First-principles data

Crystal	Symmetry	System	expt.	Theory	Remark	top zone-centre optical mode [1/cm]
HfAgGe2	P4/nmm	-	-	PET-MAD-S 1.6 (machine-learned potential)	without LO-TO splitting	202
GeAsP	C2	-	-	r2SCAN+rVV10	without LO-TO splitting	379
Ba2YFeO5	P21/c	-	-	r2SCAN+U	without LO-TO splitting	702
SbSe2S3F	P1	-	-	r2SCAN+D3(BJ)	without LO-TO splitting	457
MgO	Pm-3m	-	MgO (rocksalt, Fm-3m): highest zone-centre phonon 401 cm⁻¹ (powder, IR absorption)	r²SCAN	without LO-TO splitting	120
Pb2ZnI6	P-31m	using the Pb2CdI6 cell parameters	-	PET-OMAD-S+D3(BJ) (machine-learned potential)	without LO-TO splitting	128
MnN2O2	P21/m	-	-	r2SCAN+rVV10	has imaginary modes; without LO-TO splitting	2417
BaAl2Te4	Cccm	-	-	r²SCAN	without LO-TO splitting	359
W2IrRh	Cmmm	-	-	r²SCAN	without LO-TO splitting	222
RbBrO4	Pnma	-	-	r²SCAN	without LO-TO splitting	926
YRu3Si2	P6/mmm	-	-	r²SCAN	has imaginary modes; without LO-TO splitting	440
KHg2PSe4	I222	-	-	SevenNet-l3i5 (machine-learned potential)	doubtful: it relaxed to a cell whose proportions differ from the given one's by over 8%; without LO-TO splitting	401
HfTiSe2Te2	P3m1	under biaxial strain of -1% in the (0001) plane	-	r2SCAN+rVV10	without LO-TO splitting	291
LaO(O2)	Cmcm	-	-	r²SCAN	without LO-TO splitting	1228
chalcostibite CuSbS2	-	under biaxial strain of +2.4% in the (100) plane	CuSbS2 (orthorhombic chalcostibite, Pnma): highest zone-centre phonon 332 cm⁻¹ (film, Raman spectroscopy)	r²SCAN	without LO-TO splitting	336
Ba3FeO4	R-3c	-	-	r2SCAN+U	without LO-TO splitting	606
HfTiRu2	Fm-3m	+2.4% biaxial strain in the (001) plane, other dimensions held	-	r²SCAN	without LO-TO splitting	227
W2Nb5	R-3m	-	-	GGA-PBEsol	without LO-TO splitting	243
Mg4IrCu	I422	at 10 GPa	-	HISS	without LO-TO splitting	355
MnCoAl	P4/nmm	-	-	HSE12	doubtful: it relaxed to a cell whose proportions differ from the given one's by over 8%; without LO-TO splitting	297
CuAu-ordered AgInS2	-	-	-	BEEF-vdW	without LO-TO splitting	269
W2Ti2S7Se	P3m1	-	-	rVV10	without LO-TO splitting	397
mullite-type Bi2Al4O9	-	-	highest zone-centre phonon 922 cm⁻¹ (powder, FTIR absorption peak)	r²SCAN	without LO-TO splitting	927
Pb2ScBiO6	Fm-3m	-	-	GGA-PBEsol	without LO-TO splitting	753